{"compound": "LiCd2GaTe4", "space_group": "I-42m", "method": "PBE0", "calculated minimum direct band gap [eV]": 2.666}
{"compound": "Sr2GaNbO6", "space_group": "I4/m, tetragonal", "method": "PBE0", "calculated minimum direct band gap [eV]": 5.727, "experiment": "band gap = 3.8 eV (powder, diffuse reflectance)"}
{"compound": "SiGe4C3", "space_group": "I-42m, tetragonal", "system": "ε_biax = +3% in the (100) plane", "method": "DFT-PBEsol", "calculated minimum direct band gap [eV]": 0.180}
{"compound": "SrCaSb", "space_group": "I4/mmm, tetragonal", "system": "(100) surface, 9.7 Å thin film", "method": "DFT-PBEsol", "remark": "doubtful: the gap is so narrow that the bands may be crossed or inverted", "calculated minimum direct band gap [eV]": 0.047}